Calculated properties

When crystalline NiIn is calculated with r2SCAN, the (V_compound − V_elements)/V_elements is -7.49 %, the enthalpy of formation is -43.0 kJ/mol and the energy above competing phases is -7.0 kJ/mol.

When Li11Mn13O32 (space group C2/m) is calculated with r²SCAN+U, quasi-harmonic to first order, at constant pressure, with the electrons' part, if any, the CP (r²SCAN+U, T = 300 K) is 1002 J/(mol K).

We ran r2SCAN on AlZn3Mg4Ba2 (space group No. 115) and found that its E_hull is 89 meV/atom, its crystal binding energy relative to isolated atoms is 1.99 eV/atom, its DOS at EF is 0.56 per eV per atom, its unrenormalized Sommerfeld coefficient γ0 is 13.2 mJ/(mol K²) and its mass per unit volume is 3.71 g/cm³.

We ran PBEsol+DMFT on RuPtCoNi2Al3 (space group R3m) (1 + 1 superlattice) and found that its Sommerfeld constant is 74.472 mJ/(mol K²).

When GaPt6Mn (space group No. 123) is calculated with r2SCAN, the E_hull is 19 meV/atom, the crystal binding energy relative to isolated atoms is 5.50 eV/atom, the DOS at EF is 0.80 per eV per atom, the unrenormalized Sommerfeld coefficient γ0 is 15.12 mJ/(mol K²), the mass per unit volume is 17.98 g/cm³ and the formation enthalpy with spin-orbit coupling is -0.452 eV/atom.

We ran r²SCAN+rVV10 on MnAgP2Se6 (space group No. 5) and found that its E_hull is 0.0 meV/atom, its crystal binding energy relative to isolated atoms is 3.31 eV/atom, its DOS at EF is 0.39 per eV per atom, its unrenormalized Sommerfeld coefficient γ0 is 9.1 mJ/(mol K²) and its mass per unit volume is 4.93 g/cm³.

We ran r²SCAN+U+rVV10 on Mn2TlRb3Br9 (space group No. 164) and found that its E_hull is 52 meV/atom, its DOS at EF is 0.15 per eV per atom, its unrenormalized Sommerfeld coefficient γ0 is 5.2 mJ/(mol K²), its mass per unit volume is 4.39 g/cm³ and its formation enthalpy with spin-orbit coupling is -1.415 eV/atom.

We ran r2SCAN on V2MnSi (space group Ama2) and found that its E_hull is 5 meV/atom, its crystal binding energy relative to isolated atoms is 4.78 eV/atom, its DOS at EF is 0.50 per eV per atom, its unrenormalized Sommerfeld coefficient γ0 is 4.68 mJ/(mol K²) and its mass per unit volume is 6.34 g/cm³.

When Bi2AgPd6 (space group No. 12) is calculated with r2SCAN, the E_hull is 16 meV/atom, the crystal binding energy relative to isolated atoms is 3.76 eV/atom, the DOS at EF is 0.39 per eV per atom, the unrenormalized Sommerfeld coefficient γ0 is 8.19 mJ/(mol K²), the mass per unit volume is 12.35 g/cm³ and the formation enthalpy with spin-orbit coupling is -0.152 eV/atom.

When ScPt2O6 (space group No. 162) is calculated with r2SCAN, the E_hull is 93 meV/atom, the crystal binding energy relative to isolated atoms is 5.04 eV/atom, the DOS at EF is 0.48 per eV per atom, the unrenormalized Sommerfeld coefficient γ0 is 10.17 mJ/(mol K²), the mass per unit volume is 8.62 g/cm³ and the formation enthalpy with spin-orbit coupling is -1.459 eV/atom.

When PtFeBa2O6 (space group No. 166) is calculated with r²SCAN+U, the E_hull is 10 meV/atom, the DOS at EF is 0.33 per eV per atom, the unrenormalized Sommerfeld coefficient γ0 is 7.7 mJ/(mol K²), the mass per unit volume is 7.52 g/cm³ and the formation enthalpy with spin-orbit coupling is -2.024 eV/atom.

We ran r²SCAN+U on La2NiFeO6 (space group C2/m) and found that its E_hull is 11 meV/atom, its DOS at EF is 0.12 per eV per atom, its unrenormalized Sommerfeld coefficient γ0 is 2.7 mJ/(mol K²) and its mass per unit volume is 6.88 g/cm³.

We ran r2SCAN on CoMo3Zr2 (space group No. 166) and found that its E_hull is 83 meV/atom, its crystal binding energy relative to isolated atoms is 5.59 eV/atom, its DOS at EF is 0.80 per eV per atom, its unrenormalized Sommerfeld coefficient γ0 is 11.34 mJ/(mol K²) and its mass per unit volume is 8.51 g/cm³.

We ran r²SCAN+rVV10 on Li2C6H4O8S2·2H2O (space group No. 2) and found that its vibrational contribution to the entropy at 50 K is 25 J/(mol K), its vibrational contribution to the entropy at 100 K is 81 J/(mol K), its vibrational contribution to the entropy at 200 K is 207 J/(mol K), its vibrational contribution to the entropy at 298 K is 325 J/(mol K), its vibrational contribution to the entropy at 600 K is 619 J/(mol K) and its vibrational contribution to the entropy at 1000 K is 896 J/(mol K).

When LaMnCoC2 (space group I-4m2) is calculated with r2SCAN, the E_hull is 127 meV/atom, the crystal binding energy relative to isolated atoms is 5.59 eV/atom, the DOS at EF is 0.36 per eV per atom, the unrenormalized Sommerfeld coefficient γ0 is 4.25 mJ/(mol K²) and the mass per unit volume is 7.32 g/cm³.

When Sr2SiTe2Se2 (space group No. 11) is calculated with a learned potential, harmonic, at constant volume, without any electrons' part, on a structure that the potential relaxed and DFT didn't, the MLIP harmonic CV(298 K) is 164.5 J/(mol K).

We ran r2SCAN on CaPtAuSb2 (space group P21/m) and found that its E_hull is 110 meV/atom, its crystal binding energy relative to isolated atoms is 3.92 eV/atom, its DOS at EF is 0.26 per eV per atom, its unrenormalized Sommerfeld coefficient γ0 is 3.05 mJ/(mol K²), its mass per unit volume is 9.47 g/cm³ and its formation enthalpy with spin-orbit coupling is -0.653 eV/atom.

In the lab, Au (Fm-3m) shows a heat capacity of 25.2 J/(mol K) (298 K, commercially pure). We ran r²SCAN, harmonic, at constant volume on 2H-Au and found that its CV(298 K) from r2SCAN harmonic phonons is 24.6 J/(mol K).

When FeVSe4 (space group Cm) is calculated with r²SCAN+rVV10, the E_hull is 45 meV/atom, the crystal binding energy relative to isolated atoms is 4.00 eV/atom, the DOS at EF is 0.28 per eV per atom, the unrenormalized Sommerfeld coefficient γ0 is 3.96 mJ/(mol K²) and the mass per unit volume is 5.98 g/cm³.

We ran r²SCAN+rVV10 on Sr5YSe6 (space group C2/m) and found that its E_hull is 24 meV/atom, its crystal binding energy relative to isolated atoms is 4.83 eV/atom, its DOS at EF is 0.22 per eV per atom, its unrenormalized Sommerfeld coefficient γ0 is 6.1 mJ/(mol K²) and its mass per unit volume is 4.80 g/cm³.

When Pd3IrCa2As4 (space group No. 115) is calculated with r2SCAN, the E_hull is 117 meV/atom, the crystal binding energy relative to isolated atoms is 4.22 eV/atom, the DOS at EF is 0.46 per eV per atom, the unrenormalized Sommerfeld coefficient γ0 is 10.9 mJ/(mol K²), the mass per unit volume is 7.87 g/cm³ and the formation enthalpy with spin-orbit coupling is -0.714 eV/atom.

We ran r2SCAN on Zn3Ag2 (space group No. 139) and found that its E_hull is 26 meV/atom, its crystal binding energy relative to isolated atoms is 2.05 eV/atom, its DOS at EF is 0.21 per eV per atom, its unrenormalized Sommerfeld coefficient γ0 is 2.45 mJ/(mol K²) and its mass per unit volume is 8.97 g/cm³.

As measured, Cu3Sn (Cmcm) has a volume of 14.28 Å³/atom (293 K, diffraction). As measured, Cu3Sn (Pmmn) has a bulk modulus of 113.8 GPa (ultrasonic pulse-echo). As measured, Cu3Sn (phase not stated) has a density of 8.9 g/cm³ (298 K) and a heat capacity of 101 J/(mol K) (298 K). When Cu3Sn (space group P63/mmc) is calculated with r2SCAN, the V(300 K) is 14.30 Å^3/atom, the ρ(300 K) is 8.98 g/cm³, the bulk modulus without zero-point or thermal effects is 122 GPa, the bulk modulus B at 0 K is 119 GPa, the bulk modulus B at 300 K is 112 GPa and the isobaric heat capacity at 300 K is 100.8 J/(mol K).

When CuLaCa (space group No. 107) is calculated with r²SCAN+rVV10, the E_hull is 86 meV/atom, the crystal binding energy relative to isolated atoms is 3.54 eV/atom, the DOS at EF is 0.98 per eV per atom, the unrenormalized Sommerfeld coefficient γ0 is 6.90 mJ/(mol K²) and the mass per unit volume is 4.67 g/cm³.

When Co4LaCaGe4 (space group No. 123) is calculated with PBEsol+DMFT, the Sommerfeld constant is 20.37 mJ/(mol K²).

When Al3CoLa3Si2 (space group No. 189) is calculated with PBEsol+DMFT, the Sommerfeld constant is 8.739 mJ/(mol K²).

We ran PBEsol+DMFT on NiAl3S6 (space group No. 148) and found that its Sommerfeld constant is 17.68 mJ/(mol K²).

We ran r²SCAN+rVV10 on Y8CTe3S3 (space group No. 166) and found that its E_hull is 77 meV/atom, its crystal binding energy relative to isolated atoms is 5.57 eV/atom, its DOS at EF is 0.48 per eV per atom, its unrenormalized Sommerfeld coefficient γ0 is 16.9 mJ/(mol K²), its mass per unit volume is 5.24 g/cm³ and its formation enthalpy with spin-orbit coupling is -1.621 eV/atom.

We ran r²SCAN+rVV10 on Sr3P2 (space group No. 122) and found that its CV,m at 50 K is 45.0 J/(mol K), its CV,m at 100 K is 86.5 J/(mol K), its CV,m at 200 K is 112.5 J/(mol K), its CV,m at 298 K is 119.0 J/(mol K), its CV,m at 600 K is 123.0 J/(mol K) and its CV,m at 1000 K is 124.0 J/(mol K).

When VMo2HfN4 (space group No. 8) is calculated with PBEsol+DMFT, the Sommerfeld constant is 5.816 mJ/(mol K²).

We ran PBEsol+DMFT on PdAu (space group No. 141) and found that its Sommerfeld constant is 1.486 mJ/(mol K²).

We ran r2SCAN on AlTi2C (space group No. 160) and found that its vibrational contribution to the entropy at 50 K is 1.6 J/(mol K), its vibrational contribution to the entropy at 100 K is 12.8 J/(mol K), its vibrational contribution to the entropy at 200 K is 44.4 J/(mol K), its vibrational contribution to the entropy at 298 K is 72.4 J/(mol K), its vibrational contribution to the entropy at 600 K is 133.2 J/(mol K) and its vibrational contribution to the entropy at 1000 K is 182.0 J/(mol K).